barium silver platinum oxide Ba₂AgPtO₆ (I4/m) | r²SCAN | bulk modulus K 101 GPa
zinc-blende manganese selenide | HSE06 | computed energy band gap 3.22 eV [experimental value: MnSe (F-43m): band gap = 3.4 eV (film)]
YScO₂(O₂) (Cm), N_O, crystallographic site 2a located at 0.78, 0, 0.66 | r²SCAN with HSE06 band edges | N_unpaired (q = +1) 2 | N_unpaired (q = 0) 1 | N_unpaired (q = -1) 0.00
(Br₃)(AsF₆) (P1̄) | r²SCAN+rVV10 | VB1–VB2 splitting 0.02 eV
Sr2Ag3Zn2 (C2/m) | r²SCAN | L* value 82 | a* 1 | b* (CIELAB color) 5 | C* (CIELAB color) 5
Ni-Cu-Zn compound NiCu₂Zn (P4/mmm) | r²SCAN | electron-phonon coupling parameter λep 0.12 | share of the total EPC constant due to the three lowest-frequency phonon branches 38 % | superconducting transition temperature 0.00 K | anisotropic Tc 0.00 K | electronic specific heat coefficient γ including electron-phonon enhancement 2.5 mJ/(K² mol of formula units) | N(EF) for both spins 0.24 per eV per atom
Bi2AmO4At (P4/mmm) | r²SCAN | maximum local spin magnetic moment μ_spin within a sphere 5.54 μ_B
Ca2CoVO6 (P21/m) | r²SCAN+U | average electron effective mass 3.20 m_e
padmaite (BiPdSe), (111) face, top layer a half-occupied layer of Se, then 3 Bi | r²SCAN | work function Φ 4.60 eV
Nb₂MoWS₆Se₂ (P1), biaxial ε∥ = -1%, (001) plane | HSE06+D3(BJ) (remark: doubtful) | computed smallest valence-to-conduction band gap at the same k-point 0.454 eV
Cs3MnO4 (Imm2) | HSE06 | computed smallest valence-to-conduction band separation at the same k-point 3.79 eV
ilmenite-type lithium tantalate | r²SCAN | Ta quadrupolar coupling magnitude 1329 MHz | highest Ta NQR frequency 285 MHz | Vzz at the O nucleus 1.57 ×10²¹ V/m² | η of the EFG at O 0.47 | O quadrupolar coupling magnitude 0.969 MHz | highest O NQR frequency 0.279 MHz
CdZn3O4 (Pmn21), F on O's site, site 2a at 0 0.8 0.13, in the growth that favours it most | r²SCAN with HSE06 band edges (remark: further charges may be stable) | formation energy (charge +1, Fermi level at VBM) -1.57 eV
Nb-Bi compound NbBi₂ (I4/mcm) | r²SCAN+rVV10 | mean atoms-in-molecules (AIM) charge on Nb 0.69 e | mean atoms-in-molecules (AIM) charge on Bi -0.35 e
zinc-blende gallium arsenide, Si_Ga–V_Ga complex | r²SCAN | (0/-) acceptor level above the valence band 0.10 eV | (-/2-) double acceptor level above the valence band 0.35 eV
Cd4HgSSe4 (R3m) | PET-OMat-S (machine-learned potential) | lowest optical phonon frequency at Γ (imaginary shown as negative) 20.86 cm^-1
LiLa₇Ni₈O₁₆(O₂)₈ (P1) | r²SCAN+U | mass density 5.22 g/cm3 | energy above the convex hull of competing phases 216 meV atom⁻¹
strontium copper titanium oxide Sr₇Cu₁₆TiO₂₄ (Cm) | r²SCAN | mass density 5.52 g/cm3 | energy above the convex hull of competing phases 107 meV atom⁻¹ | cohesion energy 4.59 eV/atom
RbSrSbS₄ (P2₁/m) | r²SCAN with spin–orbit coupling | r2SCAN gap with SOC 2.43 eV
yttrium cobalt silicide Y₂₀CoSi₁₁ (Amm2), dilute Co solute | r²SCAN | enthalpy of solution of the dopant 0.34 eV | dopant ΔH_sol at saturation 0.57 eV | change in supercell volume induced by a single dopant atom -3.3 Å3 | binding energy E_bind between a dopant atom and a vacancy 0.07 eV
Ag₅(BF₄)F₄ (I4̄) | r²SCAN | ordinary refractive index 1.751 | refractive index for light polarized along the c axis 1.737
barium niobium arsenide Ba₂NbAs₃ (Pnma) | r²SCAN+rVV10 | average volume per atom 31.2 Å3/atom
nickel palladium germanide NiPdGe₂ (Pmn2₁) | r²SCAN | real part of the dielectric function at 633 nm 3.0 | absorptive part ε2 of the complex permittivity for 633 nm light 25
amorphous Al₂₅Si₁₂.₅O₆₂.₅, Zn_Al, site average | HSE06 (remark: this method failed its lab check; a learned potential made the glass; HSE06 spreads holes too much in silica; the carrier often lies away from the defect) | (0/-) acceptor level above the valence band 1.03 eV | (0/-) acceptor level below the conduction band 4.70 eV